{"compound": "RbInW2O8", "space_group": "P2/c", "method": "r²SCAN+rVV10", "elastic shear modulus [GPa]": 35, "modulus of elasticity [GPa]": 93}
{"compound": "triclinic BaCuP2O7(001)", "space_group": "P-1", "system": "top layer CuPO3, then O, from the bulk band edges", "method": "r2SCAN meta-GGA", "E_vac − E_VBM [eV]": 7.44}
{"compound": "orthorhombic VPtGa", "space_group": "Cmcm", "system": "uniaxial strain ∥ [010]: -1.5%", "method": "PBEsol+DMFT", "largest persistent d-electron local moment in the paramagnet [μ_B]": 1.162, "largest instantaneous d-shell magnetic moment [μ_B]": 2.203, "quasiparticle mass renormalisation": 2.014}
{"compound": "triclinic C23H6F10O2S2", "space_group": "P-1", "system": "P = 2 GPa", "measured": "C23H6F10O2S2 (P-1): a = 8.852, b = 9.699, c = 13.129 Å (293 K, X-ray diffraction, on the paper's own axes)", "method": "rVV10", "a [Å]": 8.245, "b-axis lattice constant [Å]": 9.390, "lattice parameter c [Å]": 12.63, "density [g/cm³]": 2.132, "mean nearest-neighbor separation [Å]": 1.322, "distance from fluorine to the closest atom in its first coordination shell [Å]": 1.351}
{"compound": "Ta2Ru3Sn2", "space_group": "R3m", "method": "r2SCAN meta-GGA", "5p orbital population per Sn atom (occupied states)": 2.8, "band center ε_5p − E_VBM of occupied Sn states [eV]": -3.79}
{"compound": "cubic ZrRuRhSn", "space_group": "F-43m", "method": "r2SCAN meta-GGA", "Curie temperature [K]": 291, "magnetic transition temperature (MFA) [K]": 392, "Curie–Weiss θ [K]": 388, "magnon energy bandwidth [meV]": 767}
{"compound": "rhombohedral AlRhO3", "space_group": "R3c", "method": "HSE06 hybrid DFT", "volume [Å^3/atom]": 9.5}
{"compound": "monoclinic MnAuTe4", "space_group": "C2/m", "method": "r²SCAN+rVV10", "N(E_F) [per eV per atom]": 0.38}
{"compound": "orthorhombic BaSr7Cu2Co6O24", "space_group": "Amm2", "method": "r²SCAN+U", "NN Co–O separation [Å]": 1.83, "NN Cu–O separation [Å]": 1.94, "NN Sr–O separation [Å]": 2.60, "NN Ba–O separation [Å]": 2.76}
{"compound": "tetragonal MgPdAu6", "space_group": "I4/mmm", "system": "(001) biaxial strain, ε = -1.6%", "method": "DFT (PBEsol)", "volume [Å^3/atom]": 16.4}
{"compound": "chalcopyrite CuInTe2 (110)/cubic CdSe (110) stack", "method": "HSE06 hybrid DFT", "remark": "this method missed its lab check", "conduction-band edge of the film above that of the substrate [eV]": 0.62}
{"compound": "P63/mmc La(0001) on F-43m ZnS(110)", "method": "r²SCAN+rVV10 with HSE06 band edges", "remark": "this method failed a lab check: a barrier's change between two metals on one substrate", "n-type Schottky barrier [eV]": 1.17, "p-type Schottky barrier [eV]": 2.23}
{"compound": "InVO4-V", "system": "Si on the vanadium site", "method": "HSE06 hybrid DFT", "ε(0/-1) − E_v [eV]": 0.86, "E_c − ε(0/-1) [eV]": 2.18}
{"compound": "triclinic Ba4Co3NbO12", "space_group": "P1", "method": "r²SCAN+U and PBEsol+U", "frequency of the most intense IR-active phonon [cm⁻¹]": 490, "absolute infrared intensity of the most intense band [km/mol]": 2658, "total intensity of the IR-active modes [km/mol]": 22486, "wavenumber of the highest-lying longitudinal polar phonon [cm⁻¹]": 790}
{"compound": "monoclinic NiPd6Cu", "space_group": "C2/m", "method": "r2SCAN meta-GGA", "density [g/cm³]": 11.2}
{"compound": "monoclinic Fe4ZnGa(010)", "space_group": "C2/m", "system": "6.0 Å thick layer", "method": "DFT (PBEsol)", "magnetization M [μ_B/atom]": 1.57}
{"compound": "orthorhombic Ge5Si2C", "space_group": "Cmm2", "system": "P = 8 GPa", "method": "r2SCAN meta-GGA", "min. optical phonon freq. at Γ (imag. as negative) [cm⁻¹]": 87.61}
{"compound": "orthorhombic RbAu2PSe4", "space_group": "I222", "system": "P = 1.5 GPa", "method": "HSE06 hybrid DFT", "min. optical phonon freq. at Γ (imag. as negative) [cm⁻¹]": 15.22}
{"compound": "tetragonal MnFe", "space_group": "P4/mmm", "method": "r2SCAN meta-GGA", "optical reflectivity R at 450 nm [%]": 59, "optical reflectivity R at 550 nm [%]": 57, "optical reflectivity R at 633 nm [%]": 57, "optical reflectivity R at 650 nm [%]": 57}
{"compound": "tetragonal Rh2VSn", "space_group": "I4/mmm", "system": "neutral Rh vacancy, rhodium-rich environment", "method": "r2SCAN meta-GGA", "unrelaxed formation energy E_f [eV]": 2.08, "total magnetic moment change ΔM [μ_B]": 0.0}
{"compound": "orthorhombic RbMgInTe2", "space_group": "Cmme", "system": "cell parameters taken from RbMgAuTe2", "method": "DFT (PBEsol)", "D(E) averaged from about 0.2 eV below to about 0.2 eV above E_F [states/eV per atom]": 0.471}
{"compound": "tetragonal HoSF", "space_group": "P4/nmm", "system": "electron carriers", "method": "r²SCAN+SOC", "peak τ-scaled power factor σS²/τ at 300 K [×10¹⁰ W/(m K² s)]": 3.1, "peak τ-scaled power factor σS²/τ at 600 K [×10¹⁰ W/(m K² s)]": 8.6, "peak τ-scaled power factor σS²/τ at 900 K [×10¹⁰ W/(m K² s)]": 16}
{"compound": "tetragonal CuAg5", "space_group": "P4/mmm", "method": "r2SCAN meta-GGA", "interband ε_2 averaged over 800–2500 nm": 3.3}
{"compound": "tetragonal Hf2Co", "space_group": "I4/mcm", "method": "HSE06 hybrid DFT", "min. optical phonon freq. at Γ (imag. as negative) [cm⁻¹]": 73.94}